Computed values

Crystal	Space group	System	Functional	Remark	Calculated energy gap [eV]	experimental value
RbK2ZnF6	P2_1/c, no. 14	-	HSE06	-	1.08	-
SnSTe	R-3m, no. 166	-	HSE03+SOC	-	0.00	-
Lu3ScO6	R-3, no. 148	-	HSE06	-	5.95	-
CaIn2As2O7	R32, no. 155	-	r2SCAN	-	3.24	-
CuCNS	P6_3mc, no. 186	-	HSE06	doubtful: the result may owe much to the strain of another method's geometry	3.09	band gap = 3.6 eV
Zr4Ta2SiC4	C2/m, no. 12	at a pressure of 8 GPa	r2SCAN+SOC	-	0.00	-
Mg6BiSbN	F-43m, no. 216	biaxial ε_∥ = +1%, (001) plane	HSE06	-	0.00	-
H2TeAsF5	P2_1, no. 4	-	mBEEF	doubtful: the cells may differ in a second way, such as a distortion that only some of them made, so their differences needn't come from the stated change	3.53	-
KTl2UI6	R3, no. 146	-	HSE06	-	2.99	-
Sr2GaZrS5	Cmc2_1, no. 36	-	HSE06	-	0.00	-
AgSc4Zr	P4/mmm, no. 123	at the lattice parameters of MgSc4Zr	HSE12s	-	0.00	-
orthorhombic zinc germanium nitride	-	-	an optimally tuned hybrid with spin-orbit coupling	-	3.58	band gap = 3.3 eV (approximate value)
BN	F-43m	-	GW (G₀W₀@PBE)	-	6.10	band gap = 6.4 eV (zincblende, 300 K, indirect)
GeN	Pnnm	-	r2SCAN	-	1.06	-
magnesium gallium selenide (MgGa2Se4)	P-42m, no. 111	-	GW (G₀W₀@r2SCAN)	-	2.72	MgGa2Se4 (defect chalcopyrite-like, tetragonal, I-4): band gap = 2.96 eV (powder, 300 K, UV-Vis-NIR diffuse reflectance)
Na2PtO2	Immm, no. 71	-	r2SCAN	-	1.98	-
ordered Mg0.5Cd0.5S	P3m1, no. 156	-	HSE06	-	2.70	-
Lu2MgTe4	Fd-3m, no. 227	-	HSE06	-	1.40	-
CaYB4	P6/mmm, no. 191	at the lattice parameters of CaScB4	r2SCAN	-	0.00	-
Mg2CuO2Cl2	I4/mmm, no. 139	-	LAK	-	0.00	-
NiPtCu8	P4/m, no. 83	+1.6% (001) biaxial strain, out-of-plane dimension fixed	PBEsol	-	0.00	-
Rb3Na3ZnF8	R-3m, no. 166	-	r2SCAN	-	5.33	-
Ir2PdGa3	P4/mmm, no. 123	+4.5% shear deformation between [100] and [001]	MN12-SX	-	0.00	-
RePtS3Se	P3m1	-	HSE06	-	0.00	-